First-principles data

zinc tin phosphide (space group Pna2₁) (temperature: 300) was studied in Boltzmann equation in r2SCAN, where its mean lattice thermal conductivity in r2SCAN at 300 K equals 36.8 W/(m K), its lattice thermal conductivity in its worst direction at 300 K by the Boltzmann equation in r2SCAN equals 35.93 W/(m K), its ratio of the best direction's lattice thermal conductivity to the worst's at 300 K by the Boltzmann equation in r2SCAN equals 1.05, its mean width of the phonons, as a share of their frequency, at 300 K by the Boltzmann equation in r2SCAN equals 0.34 % and its share of the lattice thermal conductivity that is tunnelling between modes at 300 K by the Boltzmann equation in r2SCAN equals 0.36 %. When ZnSnP2 (I-42d) is measured, the thermal conductivity is 4.2 W/(m K) (polycrystal, 300 K, flash thermal diffusivity).
CuHg2AlS4 (space group I-42m) (temperature: 300) was studied in Boltzmann equation in r2SCAN, where its mean lattice thermal conductivity in r2SCAN at 300 K equals 0.868 W/(m K), its lattice thermal conductivity in its worst direction at 300 K by the Boltzmann equation in r2SCAN equals 0.59 W/(m K), its ratio of the best direction's lattice thermal conductivity to the worst's at 300 K by the Boltzmann equation in r2SCAN equals 1.70, its mean width of the phonons, as a share of their frequency, at 300 K by the Boltzmann equation in r2SCAN equals 6.23 % and its share of the lattice thermal conductivity that is tunnelling between modes at 300 K by the Boltzmann equation in r2SCAN equals 16.07 %.